r²SCAN gives Ir₃Rb₂CsS₆ [Cm] ((001) plane strained biaxially by -1%) (remark: without LO-TO splitting) a highest-frequency Γ mode without LO–TO splitting of 370 cm⁻¹.
r2SCAN shifted to the HSE06 gap gives Mg2ScPaS6 [R3] an index of refraction at 589 nm for light polarized perpendicular to the c-axis of 2.65 and a refractive index at 589 nm for light polarized along c of 2.68.
r²SCAN predicts that GaIr₄Mn₃ [Pmmm] has an elastic constant C11 of 335 GPa, an elastic constant C12 of 188 GPa, an elastic constant C13 of 188 GPa, an elastic constant C22 of 394 GPa, an elastic constant C23 of 117 GPa and an elastic constant C33 of 391 GPa.
As measured, BiCa2 (I4/mmm) has a volume of 30.71 Å³/atom (diffraction). r2SCAN+rVV10 gives BiCa₂ [P4/nmm] an average volume per atom of 32.3 Å^3/atom.
r2SCAN+rVV10 gives the La₄As₃(110) surface [I-43d] (LaAs termination above 2 La) a work function Φ of 2.94 eV.
r2SCAN+rVV10 predicts that CdBa₂S₃ [Pnma] (remark: without LO-TO splitting) has a highest-frequency Γ mode without LO–TO splitting of 301 cm⁻¹.
PBE0 predicts that Zn₃Mg₂S₄Se [I-4m2] has a calculated band-gap energy of 4.16 eV.
GGA-PBEsol predicts that HfSiCSn [R3m] (same cell size and shape as GeSiCSn) has a lowest zone-centre optic mode frequency (negative when imaginary) of -156.3 cm⁻¹.
r²SCAN gives BaHfF6 [R-3m] a mean Bader basin volume V_Bader of Ba of 23.6 Å³, a mean Bader basin volume V_Bader of Hf of 9.7 Å³ and a mean Bader basin volume V_Bader of F of 15.0 Å³.
r²SCAN predicts that IrCuTeO₆ [P-31c] has a magnitude of ms(Cu) with SOC of 0.62 Bohr magnetons, a magnitude of ms(Ir) with SOC of 0.44 Bohr magnetons and a net spin magnetic moment including spin–orbit interaction of 1.80 μB per formula unit.
r²SCAN gives T1-Mo₅Si₃ (at 600 kelvin) a 100 × F_cubic/F_harmonic at classical thermal displacements of 16, a percentage contribution of four-phonon processes to the scattering of heat-carrying phonons of 5 and a coherence contribution to lattice thermal conductivity in percent of 7.
r2SCAN + SOC predicts that Ru₂InBa₃O₉ [P6₃/mmc] has a magnetocrystalline anisotropy constant of -3.49 MJ/m³ and a magnetocrystalline anisotropy energy of -2.3 meV per magnetic atom.
r2SCAN+rVV10 gives hexagonal Cr₂AlC (0001)/tetragonal Cu₂CdSiTe₄ (110) (remark: this method failed a lab check: work of separation) an interfacial work of separation of 2.65 J/m2.
r²SCAN predicts that MgK₂CsF₅ [Immm] has an average volume per atom of 17.2 Å^3/atom.
r2SCAN+U gives Li2WF6 [P42/mnm] an electron effective mass in the ab plane of 14 m0.
r2SCAN+rVV10 predicts that SiZrTaOx glass (Si:Zr:Ta = 39:31:30) (remark: a learned potential made the glass; this method failed its lab check; its conductivities tend to be low) has a thermal conductivity at 600 K from Allen-Feldman theory of 0.829 W/mK.